DFT results

compound & space group & case & theory & remark & result & experiment \\
\hline
hexagonal Ru3Ta & P-6m2 & neutral missing Ru atom (v_Ru), site 1b at 0 0 0.5, Ru-rich & r2SCAN meta-GGA & - & formation energy before relaxation 3.06 eV; net magnetic moment change Δμ 0.0 μB & - \\
hexagonal TaLiSe2 & P-6m2 & - & PBE0-1/3 & - & theoretical band-gap energy 1.92 eV & - \\
beta-gallium sesquioxide & - & O–Ge complex (O_i–Ge_Ga) & HSE06 hybrid DFT & - & pairing energy (Fermi level at the host's own trapped hole's level, isolated defects minus complex) -0.61 eV; pairing energy (Fermi level in the middle of the gap, isolated defects minus complex) -0.01 eV; pairing energy (Fermi level at the conduction band minimum, isolated defects minus complex) 1.20 eV; pairing energy (neutral pair from neutral constituents, isolated defects minus complex) 1.21 eV & - \\
monoclinic NH4Gd(C2O4)2·H2O & P2/c & - & HSE06 hybrid DFT & - & theoretical lowest direct bandgap 4.90 eV & - \\
a-AlO1.09N0.27/WS2 monolayer & - & - & r²SCAN with hybrid band edges & a learned potential made the glass; this method failed its lab check & conduction band offset (AlO1.09N0.27 relative to WS2) 1.687 eV; valence band offset (barrier for holes) 2.151 eV & - \\
orthorhombic WNbTa14 & Cmmm & - & r2SCAN meta-GGA & - & formation energy from the elements -0.01 eV/atom & - \\
CsCl-type MnV & - & no spin & r2SCAN meta-GGA & - & bulk modulus B0 261 GPa & - \\
tetragonal Sn3CdSe4 & P4/mmm & - & HSE06 hybrid DFT & without LO-TO splitting & highest Γ-point phonon frequency 150 cm^-1 & - \\
tetragonal BiSn5Y8 & I-4 & neutral Bi antisite on the Y site (Bi_Y) (site 1 of 2), 28-atom cell & HISS & - & near-Fermi-level density of states (DOS, window half-width ≈ 0.4 eV) 0.337 states/eV per atom & - \\
orthorhombic Au2Cu3Pd3 & Pmmm & - & r2SCAN meta-GGA & - & average QTAIM atomic volume of Pd 15.3 Å³; average QTAIM atomic volume of Cu 11.2 Å³; average QTAIM atomic volume of Au 17.7 Å³ & - \\
trigonal SnPbK2Sb2 & P3m1 & - & DFT (PBEsol) & doubtful: the gap is so narrow that the bands may be inverted & electron effective mass 0.23 m₀ & - \\
tantalum titanium silicon lanthanum oxide glass (Ti/(Ta+Ti+Si+La) = 0.3, Si/(Ta+Ti+Si+La) = 0.21, La/(Ta+Ti+Si+La) = 0.05) & - & - & r²SCAN+rVV10 & a learned potential made the glass & Cahill–Pohl κ_min at room temperature 0.87 W/m·K; Cahill–Pohl κ_min in the high-temperature limit 0.95 W/m·K; longitudinal wave velocity 4.59 km s⁻¹; transverse speed of sound 2.50 km s⁻¹ & - \\
InOBr on HfNI & - & - & r²SCAN+rVV10 with HSE06 band edges & - & conduction-band offset (InOBr minus HfNI) -0.450 eV & - \\
rhombohedral IrY8Ge3Te4 & R-3m & - & r²SCAN+rVV10 & - & V/N 27.1 A^3/atom & - \\
tetragonal AlZn2CuS4 & I-42m & interstitial H atom (H_i) & r²SCAN with HSE06 band edges & - & (−/+) CTL above the VBM 1.67 eV; (−/+) CTL below the CBM 1.41 eV & - \\
monoclinic Ga3Zn4Ag & C2/m & - & r2SCAN meta-GGA & - & hyperbolic bandwidth 0.00 eV; mean interband ε″ (800–2500 nm) 61 & - \\
monoclinic indium orthoniobate (InNbO4) & C2/m & Cl at the O position (Cl_O), site 4i at 0.13 0 0.99 & r²SCAN with HSE06 band edges & further charges may be stable & (0/+) CTL above the VBM 3.86 eV & - \\
rhombohedral Fe3Pt2Mn3 & R-3m & - & MS0 & not the ground state; doubtful: the run may have ended in a false, metastable or unconverged electronic or spin state & near-Fermi-level density of states (DOS, window half-width ≈ 0.2 eV) 1.022 states/eV per atom; degree of spin polarisation around EF -11.79 %; largest local magnetic moment (spin contribution) 3.317 μB & - \\
Sc(0001) coating on TiB(101) & - & - & r²SCAN+rVV10 & - & interface separation energy 4.01 J/m2; work of adhesion (limited to the metal's work of cohesion) 3.00 J/m2; contact angle θ 0 deg; separation between the metal and substrate slabs 1.43 Å & - \\
WTe2/WSi2N4 van der Waals heterostructure & - & - & r²SCAN+rVV10 & - & binding energy per unit area 19.2 meV/Å^2; separation between the two sheets 3.61 Å; interface dipole 0.143 eV & - \\
Ca5Ag3 contact to Si(001) & - & - & r²SCAN with HSE06 band edges & this method failed its lab check & n-type Schottky barrier 0.02 eV; p-type Schottky barrier 1.10 eV & - \\
cubic triiron aluminide (Fe3Al) & Fm-3m & - & PBE+D3 & - & modulus of elasticity in shear (isotropic) 84.6 GPa; isotropic Young's modulus 221 GPa; isotropic Poisson ratio ν 0.305; C11 232 GPa; C12 167 GPa; C13 167 GPa & Young's modulus 140 GPa, C11 179 GPa (sound velocities), C12 131 GPa (298 K) \\
trigonal ULi2Cl6 & P-31c & - & r²SCAN+rVV10 & - & U-site μ_spin magnitude (incl. SOC) 1.71 μB; total ms (with SOC) 1.85 μB per formula unit & - \\
Ca3Pd2Bi3 & Cmcm & - & r²SCAN+rVV10 & - & shortest Pd–Bi distance 2.73 Å; shortest Ca–Pd distance 3.24 Å & - \\